DFT results

Experiment gives K2O (Fm-3m) a volume of 22.22 Å³/atom (diffraction). Within HSE06+D3, K2O in P-62m is found to have a volume of 18 Å³ per atom.
Within r2SCAN+rVV10, PbBi2Se4 in R-3m, No. 166 is found to have a volume of 29 Å³ per atom.
Experiment gives unstrained ScRu (Pm-3m) a volume of 16.43 Å³/atom (diffraction). B2 ScRu in Pm-3m, No. 221 (biaxial ε∥ = +1%, (001) plane) was studied in LDA, where its volume equals 16 Å³ per atom.
LiPtH2 in Pmmm, No. 47 was studied in r²SCAN, where its volume equals 9 Å³ per atom.
Measurements on unstrained Cu (Fm-3m) find a volume of 11.83 Å³/atom (diffraction). Cu (under uniaxial strain of +1% in the [111] direction) was studied in PET-OMat-S (machine-learned potential), where its volume equals 12 Å³ per atom.
Within r²SCAN, AuAg2Sb in P3m1, No. 156 is found to have a volume of 20 Å³ per atom.
Experiment gives Y2O3 (Ia-3) a volume of 14.89 Å³/atom (diffraction). Within r²SCAN, Gd2S3-type Y2O3 in Pnma is found to have a volume of 13 Å³ per atom.
Within r²SCAN, Y2MgN in P63/mmc, No. 194 is found to have a volume of 22 Å³ per atom.
Sc5Tl3 in I4/mcm, No. 140 was studied in r²SCAN, where its volume equals 24 Å³ per atom.
When Zr2Ag (I4/mmm) is measured, the volume is 21.08 Å³/atom (diffraction). Zr2Ag in I4/mmm was studied in EAM (force field) (remark: doubtful: it relaxed to a cell whose proportions differ from the given one's by over 8%), where its volume equals 21 Å³ per atom.
When InBO3 (R-3c) is measured, the volume is 10.36 Å³/atom (296 K, diffraction). calcite-type InBO3 in R-3c was studied in LDA, where its volume equals 10 Å³ per atom.
Within HSEsol, LiBaAs in P-6m2, No. 187 is found to have a volume of 26 Å³ per atom.
Mg2Cr(PO4)2 in P-1, No. 2 was studied in r2SCAN+U, where its volume equals 12 Å³ per atom.
In the lab, CaFCl (P4/nmm) shows a volume of 17.23 Å³/atom (diffraction). rorisite (CaFCl) in P4/nmm, No. 129 was studied in r²SCAN, where its volume equals 17 Å³ per atom.
CsNaPO3F in P21/m, No. 11 was studied in r²SCAN, where its volume equals 17 Å³ per atom.
La2CuSb2 in P-4m2, No. 115 was studied in r2SCAN+rVV10, where its volume equals 29 Å³ per atom.